DFT results

KP₂BiSe₆ in P2₁, neutral selenium on the bismuth site (Se_Bi), 40-atom cell by HSE06 hybrid DFT -> theoretical maximum gap around the Fermi energy 1.308 eV, theoretical energy gap between occupied and unoccupied states 0.972 eV, total spin magnetic moment of the cell 1 μB, max. atomic spin moment m_s 0.256 μB
YCuOSe in P4/nmm by evGW0@r²SCAN -> theoretical maximum gap around the Fermi energy 2.066 eV, theoretical energy gap between occupied and unoccupied states 2.066 eV [lab value: optical gap 2.58 eV (polycrystal, bulk sample)]
cubic inverse perovskite Ca₃GeO by HSE06 hybrid DFT -> theoretical maximum gap around the Fermi energy 0.494 eV, theoretical energy gap between occupied and unoccupied states 0.494 eV [lab value: Ca3GeO (Imma): optical gap 0.8 eV (from a Tauc plot for a direct gap, at room temperature, by diffuse reflectance, on a pressed powder)]
ZnBr₂, neutral vacancy on the zinc sublattice (V_Zn) in a sheet, 36-atom cell by r2SCAN meta-GGA -> theoretical maximum gap around the Fermi energy 2.297 eV, theoretical energy gap between occupied and unoccupied states 1.141 eV